Simulation summary

When C (Fd-3m) at ambient pressure is measured, the volume is 5.67 Å³/atom (293 K, diffraction). non-SCC DFTB (tight binding) gives cubic diamond (C) (external pressure of 20 GPa) an atomic volume of 5.5 Å³/atom.
r2SCAN+rVV10 gives Pb₂PdI₆ [P2₁/c] an atomic volume of 35.9 Å³/atom.
r2SCAN meta-GGA gives InGaS₃ [Cc] an enthalpy of formation of -0.80 eV per atom.
PET-OMAD-S (machine-learned potential) gives SrCd₂As₂ [P3̄m1] a polycrystalline shear modulus in the Voigt-Reuss-Hill approximation of 28.46 GPa, an E_Hill of 72.11 GPa, an elastic tensor component C11 of 100.7 GPa, an elastic tensor component C12 of 35.02 GPa, an elastic tensor component C13 of 29.90 GPa and an elastic tensor component C33 of 77.50 GPa.